{"compound": "Ba2BiSbO6", "space_group": "C2/m", "method": "SevenNet-0+D3(BJ) (machine-learned potential)", "volume [Å³/atom]": 15.9, "observed": "volume = 15.54 Å³/atom (diffraction)"}
{"compound": "Sr2Ag3In4Sn", "space_group": "P-4m2", "method": "DFT (r2SCAN)", "volume [Å³/atom]": 26.0}